Simulation summary

monoclinic C4H8N2O3 in P21
functional: r2SCAN+rVV10
cell volume per atom: 7.8 Å3/atom
expt.: volume = 8.03 Å³/atom (90 K, diffraction)

trigonal Pd3P2S8 in P-3m1
functional: HSE06+D3
cell volume per atom: 21.8 Å3/atom
expt.: volume = 22.54 Å³/atom (diffraction)

6R-TaSe2, +0.5% biaxial strain parallel to (0001)
functional: r2SCAN+D3(BJ)
cell volume per atom: 22.1 Å3/atom
expt.: unstrained TaSe2 (P63/mmc): volume = 21.75 Å³/atom (diffraction)

cubic CaMgIr4 in F-43m
functional: r²SCAN
cell volume per atom: 17.1 Å3/atom

Hf2Zr2O in P4/mmm
functional: HSE
cell volume per atom: 18.5 Å3/atom

monoclinic BiSeBr in P21/m
functional: LDA
cell volume per atom: 30.5 Å3/atom

monoclinic Au8GaSi2 in C2/m
functional: r²SCAN
cell volume per atom: 17.8 Å3/atom

geversite (PtSb2), -0.75% biaxial strain parallel to (001)
functional: mBEEF
cell volume per atom: 21.9 Å3/atom
expt.: unstrained PtSb2 (Pa-3): volume = 22.28 Å³/atom (diffraction)

trigonal NaInSnF6 in P312
functional: PET-MAD-S 1.6 (machine-learned potential)
cell volume per atom: 18.3 Å3/atom

Pa2ZrSe6 in C2/m
functional: r2SCAN+rVV10
cell volume per atom: 29.8 Å3/atom

trigonal Mg3Y2Au4 in P-3m1
functional: r2SCAN+D3(BJ)
cell volume per atom: 20.6 Å3/atom

Sr6Ag2NS in P21/c
functional: r2SCAN+rVV10
cell volume per atom: 31.1 Å3/atom

Pb5HgSe6 in C2/m
functional: GFN1-xTB (tight binding)
cell volume per atom: 25.5 Å3/atom

monoclinic NiInZrTe3 in P21/m
functional: r2SCAN+rVV10
cell volume per atom: 27.2 Å3/atom

orthorhombic ordered Sn0.25Ge0.125Si0.625 in Cmm2
functional: rev-vdW-DF2
cell volume per atom: 24.0 Å3/atom

monoclinic ZnNi4O5 in C2/m
functional: r2SCAN+U
cell volume per atom: 9.3 Å3/atom